ZrO2 (P42/nmc), interstitial Al
functional: DD-RSH-CAM
remark: further charges may be stable
(+/3+) level relative to the valence band maximum: 5.62 eV
(+/3+) level's depth below the conduction band minimum: 1.04 eV

M'-HoTaO₄, at T = 300 K
functional: r²SCAN
lattice thermal conductivity κL in the a direction: 7.7 W m⁻¹ K⁻¹
b-axis lattice thermal conductivity: 4.8 W m⁻¹ K⁻¹
c-axis lattice thermal conductivity: 7.7 W m⁻¹ K⁻¹
observed: HoTaO4 (C2/c): thermal conductivity 3.7 W/(m K) (corrected for a porosity of 5.5%, at 25 °C, by laser flash, on a polycrystal)

SrAg₂As₂ (I4/mmm, #139)
functional: r²SCAN
(ρλ)_max (worst transport axis): 30.1 ×10⁻¹⁶ Ω m²

Ba3P4 (Fdd2), at 300 K
functional: r²SCAN+rVV10
cubic force at classical thermal amplitudes (% of harmonic): 22
four-phonon scattering as a percentage of all scattering of heat-carrying phonons: 10
100 × κC/(κP + κC): 7

SrLa₂SnO₆ (R3̄, #148), at T = 300 K
functional: r²SCAN
cubic force at classical thermal amplitudes (% of harmonic): 16
four-phonon scattering as a percentage of all scattering of heat-carrying phonons: 7
100 × κC/(κP + κC): 14

CdVO₃ (Pnma, #62)
functional: r²SCAN+U
valence-band effective DOS at 300 K: 5.9e+19 cm^-3
ΔE to next VB (same spin): 0.00 eV
absolute VBM↑–VBM↓ separation: 1.59 eV

Ni2PtSi2 (P4/mbm)
functional: r²SCAN
R(450 nm): 46 %
R(550 nm): 49 %
R(633 nm): 48 %
R(650 nm): 48 %

CoSi (110) deposited on CuGaS₂ (110)
functional: r²SCAN+rVV10
remark: this method failed a lab check: work of separation
interfacial work of separation: 1.10 J/m2

Ca₅Si₂N₆ (C2/c, #15)
functional: r²SCAN
ε∞: 4.81
ionic permittivity: 16.5
real part of the refractive index: 2.19
birefringence Δn: 0.045
normal-incidence reflectance below the band gap: 0.140
electronic polarizability αe: 24.6 Å³ per formula unit

BiSe₂ (C2/m, #12)
functional: G0W0@r²SCAN
computed fundamental band gap from G₀W₀: 1.08 eV

In₈P₇As (F4̄3m, #216)
functional: GFN1-xTB (tight binding)
Vickers hardness predicted by an empirical model: 3.611 GPa
polycrystalline longitudinal elastic wave velocity vl: 4.562 km/s
speed of sound (shear waves, polycrystal): 2.258 km/s
θD^el: 252.2 K

YBS3O12 (C2/c), interstitial Y
functional: r²SCAN with HSE06 band edges
300 K emission peak width (FWHM) for capture of a VBM hole by the -3 charge state: 1.08 eV

LaAg₃Ti₄O₁₂ (Im3̄, #204)
functional: r²SCAN
slope of ln(magnetic moment) vs. ln(volume): 0.38
bulk modulus under hydrostatic loading: 209 GPa

Pt₇AlSi₂ (I4/mmm, #139)
functional: r²SCAN
(ρλ)_max (worst transport axis): 20.1 ×10⁻¹⁶ Ω m²

Mg₇NiO₈ (P4/mmm, #123)
functional: r²SCAN+U
vibrational contribution to the free energy at 50 K: 73 meV per atom
vibrational contribution to the free energy at 100 K: 72 meV per atom
vibrational contribution to the free energy at 200 K: 68 meV per atom
vibrational contribution to the free energy at 298 K: 57 meV per atom
vibrational contribution to the free energy at 600 K: -12 meV per atom
vibrational contribution to the free energy at 1000 K: -159 meV per atom

NaTl(BH₄)₂ (R3̄m, #166)
functional: r²SCAN
energy above the ground-state hull: 5 meV per atom
E_coh per atom: 3.08 eV/atom
ρ: 3.31 g/cm^3
SOC-corrected formation energy: -0.214 eV/atom

La₃CuGeSe₇ (P6₃, #173)
functional: r²SCAN
refractive index n⊥ for polarisation normal to c: 2.838
refractive index nc (E ∥ c): 2.796

UPdAl (P-62m)
functional: r²SCAN
remark: doubtful: it includes the strain energy of another functional's geometry
heat of formation: -0.52 eV/atom

La₂Mn₂O₃Te₂ (I4/mmm, #139), -0.8% (100) biaxial strain
functional: HSE
magnetization M: 0.00 μB per atom

SrCa₂Zn₂ (Cmmm, #65), (100) surface, 8.8 Å thin film
functional: SCAN+rVV10
E_vac − EF: 2.86 eV

LiTl₂U₂S₆ (C2/m, #12)
functional: r²SCAN+rVV10
electron occupation of the 3p subshell per sulfur atom: 4.5
occupied S 3p band center relative to the Fermi level: -2.91 eV

layered perovskite K₂SrTa₂O₇
functional: r²SCAN
heat of formation: -3.01 eV/atom

RuIrO₃ (P1̄, #2)
functional: r²SCAN
heat of formation: -0.89 eV/atom

LiAlSeS (Cc, #9)
functional: r²SCAN shifted to the HSE06 gap
direct optical absorption onset E_onset at 1 μm⁻¹: 4.77 eV
computed absorption threshold measured from the band-gap energy: 0.60 eV
direct optical absorption onset E_onset at 10 μm⁻¹: 5.15 eV
direct absorption coefficient at 589 nm: 0.00 per μm
photovoltaic efficiency limit of a 0.5 μm film from direct optical transitions: 0.0 %